First-principles data

Sm4O4Se3 in Amm2, no. 38 by self-consistent phonons (a learned potential corrected by PBEsol, on DFT's structure as the potential relaxed it when warm) => phonon free energy Fph (300 K, SCPH, PBEsol-corrected machine-learning force field) -3.0 meV/atom, volume per atom at room temperature (SCPH, PBEsol-corrected ML potential) 18.87 Å^3/atom, SCPH anharmonicity parameter σ at room temperature with a PBEsol-corrected interatomic potential 0.21 [measured: volume = 19.02 Å³/atom (293 K, diffraction)]
RbNdO2 in R-3m by self-consistent phonons (a learned potential corrected by PBEsol, on DFT's structure as the potential relaxed it when warm) => phonon free energy Fph (300 K, SCPH, PBEsol-corrected machine-learning force field) -6.6 meV/atom, volume per atom at room temperature (SCPH, PBEsol-corrected ML potential) 18.73 Å^3/atom, anharmonicity metric σA (SCPH, T = 300 K, relaxed with an MLFF corrected to the PBEsol level) 0.26 [measured: volume = 18.70 Å³/atom (diffraction)]